Calculated properties

When InAgTe2O8 (C2/m, no. 12) is calculated with HSE03, the computed minimum direct band gap is 1.792 eV.
When MgPbSSe (P6_3mc, no. 186) (at a pressure of 1 GPa) is calculated with hybrid DFT (HSE06), the computed minimum direct band gap is 2.695 eV.
When GaYF6 (Fm-3m, no. 225) (ε_biax = +1% in the (001) plane) is calculated with hybrid DFT (HSE06), the computed minimum direct band gap is 8.865 eV.
We ran mBJ on Ag2SnSe2Te (Cmc21) (at 0.5 GPa) and found that its computed minimum direct band gap is 0.690 eV.
When ZnInScSe3 (P2_1/m, no. 11) is calculated with sX-LDA, the computed minimum direct band gap is 1.850 eV.
When a (010) slab of InHg2Se (C2/m, no. 12) (film thickness 10.2 Å) is calculated with hybrid DFT (HSE06), the computed minimum direct band gap is 0.418 eV.
When a (100) slab of SrTe3 (P-42_1m, no. 113) (film thickness 7.8 Å) is calculated with hybrid DFT (HSE06), the computed minimum direct band gap is 1.774 eV.
When CuLuO2 (P6_3/mmc, no. 194) (cell parameters taken from YCuO2) is calculated with hybrid DFT (HSE06), the computed minimum direct band gap is 4.132 eV.
We ran DFT (r2SCAN) on ordered ZnS0.75Te0.25 (P3m1, no. 156) and found that its computed minimum direct band gap is 0.744 eV.
We ran HSE12s on cobalt antimony sulfide (CoSbS) (Pmn2_1, no. 31) (cell parameters taken from CoAsS) (remark: doubtful) and found that its computed minimum direct band gap is 1.330 eV. Experiment gives CoSbS (Pbca) an optical gap of 0.62 eV (roughly, below 200 K, by extrapolating the optical absorption edge, on a single crystal).
We ran HISS on SrBaFr2F6 (Fm-3m, no. 225) and found that its computed minimum direct band gap is 8.409 eV.
We ran LC-ωPBE on Ag2TeCl6 (R-3, no. 148) (ε_biax = -1% in the (11-20) plane) and found that its computed minimum direct band gap is 8.125 eV.